First-principles data

According to DD-RSH-CAM, CaWO4 [I41/a] has a theoretical energy gap of 7.32 eV. At the M05-2X level, BaSb [P-62m, no. 189] shows a theoretical energy gap of 2.84 eV. At the hybrid DFT (HSE06) level, Ni5Cu3 [Cmmm] (remark: doubtful: it relaxed to a cell whose proportions differ from the given one's by over 8%) shows a theoretical energy gap of 0.00 eV. At the HSE06+D3 level, H6Si2C2O3 [P321] shows a theoretical energy gap of 6.70 eV. At the GW (G₀W₀@r2SCAN) level, ZnZrO3 [Pnma, no. 62] shows a theoretical energy gap of 4.71 eV. At the HSE06+D3 level, GaTe2O4F3 [C2/c, no. 15] shows a theoretical energy gap of 5.05 eV. According to hybrid DFT (HSE06), SrCaMg4Al4N8 [P1, no. 1] (+2.25% biaxial strain in the (001) plane) has a theoretical energy gap of 3.38 eV. At the hybrid DFT (HSE06) level, FeTi6S12 [C2/m, no. 12] shows a theoretical energy gap of 0.00 eV. In the lab, unstrained YAl2 (Fd-3m) shows a band gap of 0 eV (a metal, no gap). At the MS-B86bl level, YAl2 [P6/mmm, no. 191] (+1% biaxial strain in the (0001) plane) shows a theoretical energy gap of 0.00 eV. In experiments on MgSiO3 (enstatite, Pbca), the band gap is 8.8 eV (300 K, normal-incidence specular reflectance). At the SCAN level, MgSiO3 [Fddd, no. 70] shows a theoretical energy gap of 6.39 eV. According to hybrid DFT (HSE06), Ga4BAs5 [R3m, no. 160] (+1% uniaxial strain along [11-20], other dimensions held) has a theoretical energy gap of 0.57 eV. According to hybrid DFT (HSE06), V2PdCu [P4/mmm] (+4.5% shear strain between [001] and [110]) has a theoretical energy gap of 0.00 eV. According to PBEsol+DMFT, Cs2MnF4 [I4/mmm, no. 139] has a theoretical energy gap of 6.37 eV. At the HISS level, Hf2TiO6 [P42/mnm, no. 136] shows a theoretical energy gap of 5.12 eV. In the lab, Cu3PSe4 (Pmn21) shows an optical gap of 1.4 eV (at room temperature, by diffuse reflectance, on a powder). According to HSE03, Cu3PSe4 [P-43m] has a theoretical energy gap of 0.00 eV. According to DFT (r2SCAN), ScMgAgAl [F-43m, no. 216] has a theoretical energy gap of 0.00 eV.